an estimate of Ce³⁺'s light (PBEsol ΔSCF and a learned potential's force constants) predicts that K2NiF4-type C2S has an estimated Stokes shift of Ce³⁺ of 0.45 eV and an estimated width of each of Ce³⁺'s two emission bands at 300 K of 280 meV.